{"formula": "La3Ni2B2N3", "sg": "I4/mmm", "xc": "r2SCAN", "electron–phonon mass-enhancement parameter λ": 0.47, "proportion of the total e-ph coupling strength λ carried by the three lowest-lying branches [%]": 11, "SC transition temperature (Tc) [K]": 1.4, "T_c^aniso [K]": 1.8, "T_c^McMillan [K]": 1.6, "Tc (Allen-Dynes) [K]": 1.7, "experiment": "superconducting temperature 12 K (the lower end of 12–13 K)"}
{"formula": "L12 TaRh3", "sg": "Pm-3m", "xc": "PBEsol + SOC", "electron–phonon mass-enhancement parameter λ": 0.23, "proportion of the total e-ph coupling strength λ carried by the three lowest-lying branches [%]": 16, "SC transition temperature (Tc) [K]": 0.00, "T_c^aniso [K]": 0.00, "phonon-enhanced Sommerfeld coefficient [mJ/(K² mol of formula units)]": 5.7, "total density of states at E_F (spin up + spin down) [per eV per atom]": 0.49}
{"formula": "Ta3Ga2", "sg": "P4/mbm", "xc": "r2SCAN", "electron–phonon mass-enhancement parameter λ": 0.22, "proportion of the total e-ph coupling strength λ carried by the three lowest-lying branches [%]": 20, "SC transition temperature (Tc) [K]": 0.00, "T_c^aniso [K]": 0.00, "phonon-enhanced Sommerfeld coefficient [mJ/(K² mol of formula units)]": 4.2, "total density of states at E_F (spin up + spin down) [per eV per atom]": 0.29}
{"formula": "Fe12CoGe3", "sg": "Pm-3m", "xc": "PBEsol", "electron-phonon mass enhancement parameter λ of minority-spin carriers": 1.03, "electron–phonon transport coupling constant λ_tr for minority-spin carriers": 1.08}
{"formula": "Nb2Sn", "sg": "I4/mmm", "xc": "r2SCAN", "electron–phonon mass-enhancement parameter λ": 0.29, "proportion of the total e-ph coupling strength λ carried by the three lowest-lying branches [%]": 34, "SC transition temperature (Tc) [K]": 0.00, "T_c^aniso [K]": 0.00, "phonon-enhanced Sommerfeld coefficient [mJ/(K² mol of formula units)]": 3.9, "total density of states at E_F (spin up + spin down) [per eV per atom]": 0.42}
{"formula": "Au2Bi", "sg": "Fd-3m", "xc": "r2SCAN", "electron–phonon mass-enhancement parameter λ": 1.08, "proportion of the total e-ph coupling strength λ carried by the three lowest-lying branches [%]": 47, "SC transition temperature (Tc) [K]": 2.8, "T_c^aniso [K]": 3.0, "T_c^McMillan [K]": 2.9, "Tc (Allen-Dynes) [K]": 3.1, "experiment": "superconducting temperature 1.7 K (roughly, by resistivity and heat capacity, on a single crystal)"}
{"formula": "MgAg2Cd", "sg": "Fm-3m", "xc": "r2SCAN", "electron–phonon mass-enhancement parameter λ": 0.29, "proportion of the total e-ph coupling strength λ carried by the three lowest-lying branches [%]": 47, "SC transition temperature (Tc) [K]": 0.00, "T_c^aniso [K]": 0.00, "phonon-enhanced Sommerfeld coefficient [mJ/(K² mol of formula units)]": 3.1, "total density of states at E_F (spin up + spin down) [per eV per atom]": 0.26}
{"formula": "V7Si", "sg": "I4/mmm", "xc": "r2SCAN", "electron–phonon mass-enhancement parameter λ": 1.27, "proportion of the total e-ph coupling strength λ carried by the three lowest-lying branches [%]": 26, "SC transition temperature (Tc) [K]": 21, "T_c^aniso [K]": 21, "T_c^McMillan [K]": 20, "Tc (Allen-Dynes) [K]": 22}